{"compound": "tetragonal SnAl2Se4", "space_group": "I4/m, #87", "method": "r2SCAN+rVV10", "hull distance [meV per atom]": 97, "energy of cohesion [eV/atom]": 3.87, "density [g cm⁻³]": 4.41, "formation energy per atom including spin-orbit coupling [eV/atom]": -0.752}
{"compound": "orthorhombic CuYBaSe3", "space_group": "Cmcm, #63", "system": "Cu-on-Y antisite", "method": "r2SCAN+rVV10 with HSE06 band edges", "unpaired-spin count for q = 0": 0.00, "unpaired-spin count for q = -1": 1, "unpaired-spin count for q = -2": 0.00}
{"compound": "orthorhombic PtPd2Sr2", "space_group": "Immm, #71", "method": "DFT (r2SCAN)", "mean atomic volume [Å^3/atom]": 23.1}
{"compound": "orthorhombic GaScRbF7", "space_group": "Imma, #74", "method": "SevenNet-l3i5+D3(BJ) (machine-learned potential)", "mean atomic volume [Å^3/atom]": 13.7}
{"compound": "tetragonal InFe2Hf3", "space_group": "P4/mmm, #123", "system": "neutral missing In atom, 24-atom supercell", "method": "MS-B86bl", "density of states within about 0.4 eV of the Fermi energy [states/eV per atom]": 0.639}
{"compound": "Rb5NaF6", "space_group": "C2/m", "method": "DFT (r2SCAN)", "shortest Na–F distance [Å]": 2.49, "shortest Rb–F distance [Å]": 2.73}
{"compound": "rhombohedral SnTiMg2O6", "space_group": "R3, #146", "system": "hole carriers", "method": "r2SCAN + SOC", "maximum PF/τ at 300 K [×10¹⁰ W/(m K² s)]": 30, "maximum PF/τ at 600 K [×10¹⁰ W/(m K² s)]": 38, "maximum PF/τ at 900 K [×10¹⁰ W/(m K² s)]": 38}
{"compound": "tetragonal RuSi2", "space_group": "P4/mmm, #123", "method": "DFT (r2SCAN)", "density [g cm⁻³]": 6.104, "average distance from each atom to its closest neighbor [Å]": 2.375, "lattice parameter a [Å]": 2.860, "lattice constant c [Å]": 5.229, "average nearest-neighbor distance at the 8-coordinate Ru site [Å]": 2.492}
{"compound": "cubic BeZn3Se4", "space_group": "P-43m, #215", "system": "Zn-on-Se antisite", "method": "r2SCAN with HSE06 band edges", "zero-phonon transition energy for electron capture by the q = +1 defect [eV]": 1.50, "lattice relaxation energy for electron capture by the +1 charge state [eV]": 0.76, "mean phonon energy Eph for capture of an electron by the +1 charge state [meV]": 24, "lower limit of the Huang-Rhys parameter for electron capture at q = +1": 32.2, "classical energy barrier to non-radiative electron capture by the defect in charge state +1 [eV]": 0.18, "luminescence band maximum for radiative capture of an electron by the defect with charge +1 [eV]": 0.74}
{"compound": "rhombohedral Ta3ZrC3Si", "space_group": "R3m, #160", "method": "DFT (PBEsol)", "formation energy [eV/atom]": -0.65}
{"compound": "rhombohedral Pa2O2SeS2", "space_group": "R-3m, #166", "method": "r2SCAN+rVV10", "area-normalized exfoliation energy [meV Å⁻²]": 20.5, "per-atom exfoliation energy [meV per atom]": 37, "monolayer ionization energy [eV]": 6.32, "E_vac − E_CBM (monolayer) [eV]": 5.35}
{"compound": "amorphous Si64C26N10 at 2.417 g/cm³", "method": "r2SCAN+rVV10", "remark": "a learned potential made the glass; this method failed its lab check; its conductivities tend to be low", "Allen–Feldman thermal conductivity κAF at 300 K [W/m·K]": 0.800, "Dth at 300 K [mm²/s]": 0.446}
{"compound": "Heusler AlZrPd2", "space_group": "Fm-3m, #225", "method": "DFT (r2SCAN)", "lattice parameter a [Å]": 6.423, "expt.": "a = 6.394 Å (polycrystal, powder X-ray diffraction)"}
{"compound": "Pm-3m MgAu(111) on P63/mmc BN(0001)", "method": "r2SCAN+rVV10", "remark": "this method failed a lab check: work of separation", "work of separation W_sep [J/m2]": 0.420}
{"compound": "monoclinic AuNi6Fe2", "space_group": "C2/m, #12", "method": "DFT (r2SCAN)", "mean atomic volume [Å^3/atom]": 11.6}
{"compound": "orthorhombic In9Ag2Ca3", "space_group": "Immm, #71", "method": "DFT (r2SCAN)", "hyperbolic bandwidth [eV]": 0.00, "average interband ε₂ between 800 and 2500 nm": 46}
{"compound": "tetragonal NiMg4", "space_group": "I4/m, #87", "method": "DFT (r2SCAN)", "remark": "metallic, and in good metals electrons carry most of the heat", "Pugh's ratio B/G": 1.60, "vl [km/s]": 5.80, "S-wave velocity VS [km/s]": 3.39, "average speed of sound [km/s]": 3.76, "θD [K]": 422, "minimal lattice thermal conductivity (k_min) [W/m·K]": 1.0}
{"compound": "monoclinic Au3MoP2", "space_group": "P2_1/m, #11", "system": "spin-unpolarized", "method": "r2SCAN+rVV10", "density [g cm⁻³]": 12.07, "energy of cohesion [eV/atom]": 4.33, "electronic density of states at the Fermi level N(EF) [per eV per atom]": 0.179}
{"compound": "ScTaSn", "space_group": "P4/nmm", "system": "119Sn Mössbauer spectrum", "method": "DFT (r2SCAN)", "chemical isomer shift of tin relative to SnO2 or CaSnO3 [mm/s]": 1.66, "ΔEQ(Sn) [mm/s]": 0.31, "electric field gradient Vzz at Sn [×10²¹ V/m²]": -3.78, "EFG asymmetry (Sn)": 0.00}
{"compound": "monoclinic In2Cu2SiS6", "space_group": "Cc, #9", "system": "temperature: 300 K", "method": "DFT (r2SCAN)", "single-grain lattice thermal conductivity κl (a axis, 100 nm grain) [W/m·K]": 0.81, "κL ∥ b (within one 100 nm grain) [W/m·K]": 0.75, "lattice thermal conductivity along the c axis within a single 100 nm grain [W/m·K]": 0.78}
{"compound": "hexagonal InAg2Sr3Ba3", "space_group": "P-62m, #189", "method": "DFT (r2SCAN)", "Bader partial charge averaged over Ba sites [e]": 0.96, "Bader partial charge averaged over Sr sites [e]": 1.13, "Bader partial charge averaged over Ag sites [e]": -1.83, "Bader partial charge averaged over In sites [e]": -2.63}
{"compound": "Cd3BeTe4", "space_group": "I-42m", "system": "interstitial Cd", "method": "hybrid DFT (HSE06)", "remark": "further charges may be stable", "(2+/+) level relative to the valence band maximum [eV]": 1.16, "(2+/+) level's depth below the conduction band minimum [eV]": 0.90, "(+/0) level relative to the valence band maximum [eV]": 1.36, "(+/0) level's depth below the conduction band minimum [eV]": 0.71}
{"compound": "triclinic ordered Hf0.5Ti0.5O2(001) surface", "space_group": "P-1, #2", "system": "terminated by O over O and Hf, from the bulk band edges", "method": "DFT (r2SCAN)", "surface ionization potential (IP) [eV]": 8.02}
{"compound": "tetragonal Ni2LuSi2", "space_group": "I4/mmm, #139", "method": "DFT (r2SCAN)", "shortest Ni–Si distance [Å]": 2.27, "shortest Lu–Si distance [Å]": 2.99}